DFT results

Crystal  Space group  System  Functional  Compression modulus [GPa]  experiment
AlBaMgPt2  I-4m2, No. 119  -  r²SCAN  78  -
BaBrO6Rh  P312, No. 149  at the lattice parameters of BaRhO6I  MACE-MPA-0 (machine-learned potential)  60  -
Co2MgS4  Fd-3m, No. 227  -  r²SCAN  107  -
AgAu  I41/amd, No. 141  starting space group Fddd  GGA-PBEsol  146  -
KTl15Bi4  P4/mmm  -  r²SCAN+rVV10  32  -
lithium niobate-type MgO3Ti  -  -  GGA-PBEsol  171  MgO3Ti (R-3): bulk modulus 161 GPa (single crystal, high-pressure single-crystal X-ray diffraction)
NbW4Mo5  P4/mmm  -  r²SCAN  281  -
CaTb2Zn3  P4/mmm, No. 123  -  r²SCAN+rVV10  55  -
Y12Fe6Ge  Im-3  -  r²SCAN  55  -
O6SnTeZn  P-31c, No. 163  -  r²SCAN  192  -
AgAlHg2Te4  I-42m, No. 121  -  PET-OMat-S (machine-learned potential)  36  -
CsIO6Pb  P312, No. 149  -  PBE0+SOC  46  -
Mo2P  I4/mcm, No. 140  -  HSE  285  -
AuGe2In3Sr3  P-62m, No. 189  -  r²SCAN  51  -
tetragonal AlPt3  P4/mbm, No. 127  -  r²SCAN  242  -
ordered Zr0.5Ti0.5Zn5  C2/m, No. 12  -  HSE  90  -